Simulation summary

Compound, Symmetry, Theory, Result
HfNI/CdI2 heterobilayer, -, r²SCAN+rVV10 with HSE06 band edges, CBO (HfNI relative to CdI2) -0.299 eV
orthorhombic BaLuGaO2S2, "Pnma, No. 62", "an estimate of Ce³⁺'s light (r²SCAN+U ΔSCF and a learned potential's force constants, scaled to measurement)", estimated Ce³⁺ 5d→4f emission energy 1.79 eV
tetragonal La8Ge5Se(121) surface, "I-4, No. 82", r2SCAN, surface formation energy 0.93 J/m^2
trigonal BaAg2Se2, "P-3m1, No. 164", HSE06+SOC, thermoelectric power of the undoped crystal at 900 K with density-of-states scattering -846 μV K⁻¹
Au (111) coating on TeO2 (101) (paratellurite type), -, r²SCAN+rVV10 with HSE06 band edges, ΦBn 1.82 eV
Y2NiAl2, Immm, r2SCAN, reflectivity (450 nm) 45 %; reflectivity (550 nm) 52 %; reflectivity (633 nm) 51 %; reflectivity (650 nm) 51 %
ScPd2In2, P-3m1, r2SCAN, G 44 GPa; Young's modulus (Y) 117 GPa
triclinic Zr2CoNi, "P-1, No. 2", r2SCAN, bulk modulus B 147 GPa
orthorhombic FrBi2F7, "Cmmm, No. 65", r2SCAN, hole effective mass along [001] 0.36 m_0; effective hole mass parallel to b 1.4 m_0; hole eff. mass (a direction) 4.8 m_0
tetragonal Mg2AuIn8, "P4/mmm, No. 123", r2SCAN, CIELAB lightness L* 95; colour parameter a* 0.00; yellowness (b*) 0.00; CIELAB chroma C* 0.00
hexagonal La10In3Te3, "P-62m, No. 189", r2SCAN, N(EF) with SOC 0.82 per eV per atom
KZrSnF7, Pmna, PBE0, calculated min. direct gap 6.43 eV; calculated fundamental gap including spin–orbit effects 6.17 eV; ρ_calc 4.00 g/cc; formation energy ΔEcp relative to the most competing phases -8 meV atom⁻¹